Task: estimate the r2SCAN+rVV10 result for Ni(111) on YVO4(110) (zircon structure) (remark: this method failed a lab check: a work of adhesion's change between two substrates).
Answer: work of separation (WoS) 1.11 J m⁻², work of adhesion (limited to the metal's work of cohesion) 1.11 J m⁻² and wetting angle 123 °

Task: estimate the r2SCAN meta-GGA result for La₂Pt₃InSi₄ [P4̄m2, no. 115].
Answer: intensity reflection coefficient at 450 nm 47 %, intensity reflection coefficient at 550 nm 45 %, intensity reflection coefficient at 633 nm 45 % and intensity reflection coefficient at 650 nm 45 %

Task: estimate the r2SCAN with HSE06 band edges result for a magnesium-for-scandium substitution in Sc₂In₄O₉ [P3̄c1, no. 165] (remark: further charges may be stable).
Answer: (0/-) CTL above the VBM 0.89 eV and (0/-) CTL below the CBM 3.12 eV

Q: What does r2SCAN meta-GGA give for a cadmium-for-palladium substitution in Hf₃Pd₃Zn₂ [P6₃/mcm, no. 193] (1 in 12)?
A: The lattice parameter a is 7.888 Å, the c-axis lattice parameter is 5.190 Å, the average distance from the dopant site to its 11 nearest neighbors is 2.873 Å and the ΔV/V (per-atom volumes) is 0.898 %.

Q: What does PBE0 give for W on Hf's site next to a vacancy of Hf in HfZrO4 [Pc] (an ordered alloy) (remark: the host may rearrange around W_Hf–v_Hf(+1); W_Hf–v_Hf can rearrange into a lower defect; a level of W_Hf–v_Hf may be missing)?
A: The (+/2-) CTL above the VBM is 2.02 eV.

Q: What does r2SCAN shifted to the HSE06 gap give for Sr2AmTaO6 [P21/c]?
A: The refractive index n (λ → ∞) is 1.97, the ion-clamped dielectric constant is 3.90, the refractive index n (λ = 589 nm) is 2.02, the Δn (long-wavelength limit) is 0.015, the birefringence at a wavelength of 589 nm is 0.018 and the Abbe number Vd is 23.

Task: estimate the DFT (PBEsol) result for BeAu₂I₃Br [Cm, no. 8].
Answer: me* 0.23 m_0

Task: estimate the r2SCAN meta-GGA result for TaVCrRu [F-43m].
Answer: intraband plasma frequency 3.38 eV, rms band velocity at the Fermi level 4.28 ×10⁵ m/s and interconnect figure of merit ρλ 20.4 ×10⁻¹⁶ Ω m²

Q: What does DFT (PBEsol) give for antiperovskite Y₃TlC?
A: The density ρ is 6.986 g/cm^3, the average nearest-neighbor distance ⟨dNN⟩ is 2.632 Å, the lattice parameter a is 4.861 Å and the average nearest-neighbor distance at the 2-coordinate Y site is 2.430 Å.

Task: estimate the r2SCAN with hybrid band edges result for the GaN–a-Al₀.₆Ca₀.₄O₁.₃ interface (remark: a learned potential made the glass; this method failed a lab check: barrier for electrons).
Answer: conduction-band offset ΔEc (Al₀.₆Ca₀.₄O₁.₃ relative to GaN) 2.09 eV

Q: What does r2SCAN+rVV10 give for the (101) face of Eu₄As₂O [I4/mmm, no. 139] (Eu-terminated, with As beneath)?
A: The work function Φ is 2.6 eV.

Task: estimate the SevenNet-0 (machine-learned potential) result for MgPd₂Ga [P4/mmm, no. 123] (remark: without LO-TO splitting).
Answer: highest phonon wavenumber at q = 0 (without LO–TO splitting) 253 cm^-1

Q: What does DFT (PBEsol) give for Ta₄CrC₄ [I4/m, no. 87] (on the lattice of Ta4NbC4)?
A: The theoretical VBM–CBM gap is 0.0 eV.

Task: estimate the r2SCAN meta-GGA result for Ta₂Nb₃B₆ [Cmmm, no. 65].
Answer: occupation n_5d per Ta atom 3.9, centre of gravity of the occupied Ta 5d states with respect to the Fermi energy -3.49 eV, occupation n_4d per Nb atom 4.1, centre of gravity of the occupied Nb 4d states with respect to the Fermi energy -3.72 eV, occupation n_2p per B atom 2.5 and centre of gravity of the occupied B 2p states with respect to the Fermi energy -5.15 eV

Q: What does r2SCAN+rVV10 give for K2MgCl4 [I4/mmm]?
A: The mean K Bader volume is 21.9 Å3, the mean Mg Bader volume is 5.3 Å3 and the mean Cl Bader volume is 33.4 Å3.

Q: What does DD-RSH-CAM with spin-orbit coupling give for α-zinc orthovanadate?
A: The theoretical VBM–CBM gap is 5.8 eV.
Experimentally, it has a band gap of 2.96 eV (powder, UV-vis absorption edge with integrating sphere).

Q: What does r2SCAN+rVV10 give for Ta₃TeI₃Br₄ [P3m1, no. 156]?
A: The hull distance is 14 meV/atom, the cohesive energy is 4.21 eV per atom, the density ρ is 7.05 g/cm^3 and the formation enthalpy with spin-orbit coupling is -0.767 eV per atom.

Q: What does r2SCAN meta-GGA give for La3FeSn [Pm-3m]?
A: The cell volume per atom is 29 Å³ per atom.

Q: What does r2SCAN + spin-orbit coupling give for Rb₂Ga₂Se₃ [C2/m, no. 12]?
A: The r2SCAN band gap with spin-orbit coupling is 1.61 eV.

Q: What does r2SCAN meta-GGA give for CuGe₂P₃ [Imm2, no. 44]?
A: The absorption cross section per unit volume of a small sphere in water from 400 to 700 nm is 6.2 μm²/μm³ and the absorption cross section per unit volume of a small sphere in water from 700 to 1350 nm is 1.2 μm²/μm³.

Task: estimate the r2SCAN meta-GGA result for the (101̄1) face of CaLa₅In₃ [P6̄2m, no. 189] (terminated by half a plane of LaIn, with La and La beneath).
Answer: surface energy 0.9 J m⁻²

Task: estimate the r2SCAN meta-GGA result for La₂MnRh₄As₃ [P4̄m2, no. 115].
Answer: ρλ product along the least favorable axis 76.4 ×10⁻¹⁶ Ω m²

Q: What does r2SCAN meta-GGA give for the (102) face of Tb₄RuTe [Pnma, no. 62]?
A: The work function Φ is 3.3 eV.

Q: What does r2SCAN+rVV10 with HSE06 band edges give for a germanium monovacancy in BaGe₂As₂ [P4₂mc, no. 105] (site 4e at 0.16 0.5 0.61, in the growth that favours it most)?
A: The formation energy at the VBM for charge state +2 is 1.65 eV, the formation energy at the VBM for charge state +1 is 1.48 eV, the formation energy at the VBM for charge state 0 is 1.32 eV, the formation energy at the VBM for charge state -2 is 2.90 eV and the formation energy at the VBM for charge state -4 is 4.23 eV.